Computed values

When V_{Mg} in BaCa2MgSi2O8 [P-3, trigonal] is calculated with r2SCAN with HSE06 band edges, the ZPL energy for electron capture by the -1 charge state is 5.19 eV, the Franck–Condon shift for electron capture at charge -1 is 1.62 eV, the ⟨ħω⟩ (e⁻ capture, initial q = -1) is 64 meV, the Huang–Rhys factor S (lower bound, electron capture, q = -1) is 25.3, the configuration-coordinate crossing-point barrier for electron capture by the -1 charge state is 1.96 eV and the luminescence band maximum for radiative capture of an electron by the defect with charge -1 is 3.57 eV.

We ran r2SCAN+rVV10 on GeSi6C [P3m1, trigonal] (+1.5% biaxial strain in the (0001) plane, other dimensions held) and found that its average DOS within approximately ±0.2 eV of the Fermi level is 0.059 states/eV per atom.

When ZrTi2Nb2 [P2/c] is calculated with DFT (r2SCAN), the principal EFG component Vzz at the Zr site is 7.16 ×10²¹ V/m², the quadrupole asymmetry parameter for zirconium is 0.47, the unsigned quadrupole coupling constant (QCC) of Zr is 30.5 MHz, the Zr NQR frequency ν_NQR (highest line) is 8.78 MHz, the principal EFG component Vzz at the Ti site is 2.43 ×10²¹ V/m² and the quadrupole asymmetry parameter for titanium is 0.13.

We ran DFT (r2SCAN) on Nb12PdIn3 [Pmmm] and found that its density of states at the Fermi level is 1.26 per eV per atom.

We ran r2SCAN+rVV10 on the (001) surface of La4N3 [C2/m] and found that its vacuum work function is 2.61 eV.

We ran DFT (r2SCAN) on La6Ag5Au [Cmmm] and found that its heat of formation is -0.36 eV/atom.

When L21 Co2HfGa (110) (top layer Co2HfGa, then Co2HfGa) is calculated with DFT (r2SCAN), the vacuum work function is 4.29 eV.

We ran r2SCAN with HSE06 band edges on Si vacancy in Zn2GeSiN4 [P21] (in equilibrium with the phases into which the crystal would decompose) (remark: further charges may be stable) and found that its formation energy in the +2 charge state with the Fermi level at the valence band maximum is 3.60 eV, its formation energy in the +1 charge state with the Fermi level at the valence band maximum is 5.12 eV, its formation energy in the 0 charge state with the Fermi level at the valence band maximum is 7.26 eV, its formation energy in the -1 charge state with the Fermi level at the valence band maximum is 10.14 eV, its formation energy in the -2 charge state with the Fermi level at the valence band maximum is 12.90 eV and its formation energy in the -3 charge state with the Fermi level at the valence band maximum is 16.22 eV.

When KYbP2O7 [P21/c, monoclinic] is calculated with DFT (r2SCAN), the cell volume per atom is 15.2 Å³ per atom. Experiment gives it a volume of 15.17 Å³/atom (298 K, diffraction).

We ran hybrid DFT (HSE06) on ZnAl2Te4 [P-42m] and found that its calculated minimum direct band gap is 2.27 eV, its calculated energy gap including spin-orbit interaction is 2.00 eV and its calculated lowest direct energy gap with spin–orbit effects is 2.00 eV.

We ran r2SCAN+U on the (0001) surface of Ni2FeSbO6 [R3] and found that its surface energy per unit area is 1.06 J/m^2.

We ran DFT (r2SCAN) on ScIrGa4Al [P4/mmm] and found that its bulk modulus B0 is 110 GPa.